When MnAu₃Ga (P2₁/m) (AFM, alternating (010) planes) is calculated with PBEsol, the magnetization M is 0.00 μB/atom.

When TaWTe (P4/nmm) is calculated with r2SCAN+rVV10, the magnetization M is 0.00 μB/atom.

We ran r2SCAN on CaIr₄Si₃ (P4/mmm) and found that its magnetization M is 0.00 μB/atom.

We ran r2SCAN on NaCoNp₂S₄ (Cmcm) and found that its magnetization M is 0.00 μB/atom.

We ran r2SCAN on CaFeIn (Cmmm) (remark: the magnetic order is undecided) and found that its magnetization M is 0.91 μB/atom.

We ran r2SCAN on FeCo₅Rh₂ (Amm2) and found that its magnetization M is 1.74 μB/atom.

We ran r2SCAN on YNi5As2 (Immm) and found that its magnetization M is 0.19 μB/atom.

We ran r2SCANh on CdSbAs (I2₁2₁2₁) and found that its magnetization M is 0.00 μB/atom.

We ran r2SCAN on Rb₂Li₄Gd₄S₉ (C2/m) and found that its magnetization M is 0.00 μB/atom.

When La10ZnSi5 (Fmm2) is calculated with r2SCAN, the magnetization M is 0.07 μB/atom.

When Cr2S3 (R-3c) is calculated with r2SCAN, the magnetization M is 1.20 μB/atom.

When Tl₃BiNp₂O₉ (P-3m1) is calculated with r2SCAN+U, the magnetization M is 0.00 μB/atom.

When Sc3N2 (P-3m1) is calculated with rev-vdW-DF2, the magnetization M is 0.00 μB/atom.

When Ba₈AuZn₂ (C2/m) is calculated with r2SCAN, the magnetization M is 0.05 μB/atom.

We ran r2SCAN on quaternary Heusler MnCoNiSn (F-43m) and found that its magnetization M is 1.49 μB/atom. Experimentally, MnCoNiSn (F-43m) has a saturation moment per atom of 1.2 μB (5 K, magnetisation isotherm to 50 kOe).

We ran r2SCAN on Mn (R3c) and found that its magnetization M is 0.00 μB/atom.